DFT results

GW (G0W0 from PBE) run on rhombohedral barium titanium oxide finished: theoretical min. direct gap = 4.496 eV [observed: BaTiO3 (tetragonal, P4mm): smallest direct gap 3.05 eV (single crystal, 298 K, from k^2 extrapolation, optical absorption edge)]
CAM-B3LYP+SOC run on monoclinic KLaTi2O6 (C2/m, no. 12), +2% uniaxial deformation along [010], cell otherwise fixed finished: theoretical min. direct gap = 8.253 eV
evGW@r2SCAN run on AlGaNb2O8 (Cm), +1% uniaxial strain along [001] finished: theoretical min. direct gap = 6.643 eV
DFT-HSE06 run on rhombohedral CsLi2BiBr6 (R-3, no. 148) finished: theoretical min. direct gap = 4.277 eV, hole conductivity effective mass (directional harmonic mean) = 2.498 m₀
DFT-r2SCAN run on tetragonal MgPb4SSe4 (I4/m, no. 87), at 3 GPa finished: theoretical min. direct gap = 1.225 eV
DFT-HSE06 run on orthorhombic Ca3VN3 (Cmcm, no. 63) finished: theoretical min. direct gap = 1.896 eV
DFT-HSE06 run on CuPt-ordered InAlP2 (R3m, no. 160) finished: theoretical min. direct gap = 2.464 eV [observed: Al0.5In0.5P (alloy, F-43m): smallest direct gap 2.69 eV (film, 5 K)]
r2SCAN+D3(BJ) run on LaOBr (P4/nmm), on the lattice of YOBr finished: theoretical min. direct gap = 3.980 eV [observed: unstrained LaOBr (P4/nmm): optical gap 5.35 eV (powder, diffuse reflectance edge)]
DFT-PBEsol run on orthorhombic CsYCdSe3 (Cmcm, no. 63) finished: theoretical min. direct gap = 2.089 eV [observed: optical gap 2.54 eV (for light along the 11.1 Å axis, at an unstated temperature, by optical absorption, on a single crystal)]
DFT-HSE06 run on CsNa2RhCl6 (R-3), at 2 GPa finished: theoretical min. direct gap = 3.775 eV
DFT-r2SCAN run on tetragonal CsKH2I4 (I422, no. 97) finished: theoretical min. direct gap = 4.320 eV
TASK run on InSbS3 (Cmc21), +1.2% uniaxial strain along [010] finished: theoretical min. direct gap = 1.796 eV
DFT-HSE06 run on trigonal CsKPbF6 (P3m1, no. 156), (0001)-plane biaxial strain: -1% finished: theoretical min. direct gap = 5.678 eV
PBE0-1/3 run on tetragonal Mg2CdZnO4 (I-42m, no. 121), (001) biaxial strain, ε_∥ = +2.4%, ε_⊥ = 0 finished: theoretical min. direct gap = 4.312 eV
DFT-r2SCAN run on rhombohedral LiBrF6 (R-3m, no. 166) (remark: doubtful: two programs disagree under PBEsol) finished: theoretical min. direct gap = 3.554 eV
DD-r2SCANH run on trigonal Ba2CaS3 (P-3m1, no. 164) finished: theoretical min. direct gap = 4.026 eV
PBE0 run on wurtzite AlN (P63mc), -2.25% biaxial strain in the (11-20) plane finished: theoretical min. direct gap = 6.503 eV [observed: unstrained AlN (2H, P63mc): band gap 6.2 eV (direct)]
DFT-HSE06 run on monoclinic Ti2CdI4 (C2/m, no. 12) finished: theoretical min. direct gap = 0.333 eV
GW (G0W0 from HSE06) run on tetragonal In2GaP2Sb (I-4m2, no. 119) finished: theoretical min. direct gap = 0.934 eV
r2SCAN0 run on monoclinic SiH4 (monosilane) (C2/c, no. 15), at 2 GPa finished: theoretical min. direct gap = 8.337 eV
DFT-HSE06 run on monoclinic Zn2Sn2As3Sb (C2, no. 5) finished: theoretical min. direct gap = 0.475 eV, hole conductivity effective mass (directional harmonic mean) = 0.075 m₀
DFT (LDA) run on ZnSnSSe (P63mc) finished: theoretical min. direct gap = 1.080 eV
rVV10 run on trigonal Ca6SO2Br6 (P-31m, no. 162), constrained to the Ca6SO2Cl6 lattice finished: theoretical min. direct gap = 3.393 eV
DD-r2SCANH run on rhombohedral Cs2K2ZnBi2 (R-3m, no. 166) finished: theoretical min. direct gap = 1.700 eV
SCAN+rVV10 run on tetragonal LiIn4F5 (I4/m, no. 87) finished: theoretical min. direct gap = 1.162 eV
DFT-HSE06 run on rhombohedral B5PAs3Sb (R3m, no. 160), (0001)-plane biaxial strain: +0.5% finished: theoretical min. direct gap = 2.206 eV
optPBE-vdW run on tetragonal Sr4ZnCdSi4O2S12 (P-4, no. 81) finished: theoretical min. direct gap = 3.349 eV
HSEsol run on tetragonal TeI4 (tellurium tetraiodide) (I4_1/amd, no. 141), (001)-plane biaxial strain: +1.2% (remark: doubtful: the step to a band edge, which was taken from another method's bands, may not hold here) finished: theoretical min. direct gap = 2.557 eV
HSE06+D3 run on trigonal InGa7Te3Se5 (P3m1, no. 156), (0001) biaxial strain, ε_∥ = +3%, ε_⊥ = 0 finished: theoretical min. direct gap = 0.748 eV, elastic strain energy = 14.27 meV per atom, mean biaxial stress (tension positive) = 2.703 GPa
rSCAN run on tetragonal Na3LiTe2 (P-4m2, no. 115) finished: theoretical min. direct gap = 2.767 eV
mBJ run on tetragonal Be2Mg2SeTe3 (P-4m2, no. 115), constrained to the Be2Mg2STe3 lattice finished: theoretical min. direct gap = 2.734 eV
r2SCANh+SOC run on hexagonal Sr4Ta2O9 (P6_3/m, no. 176) finished: theoretical min. direct gap = 5.820 eV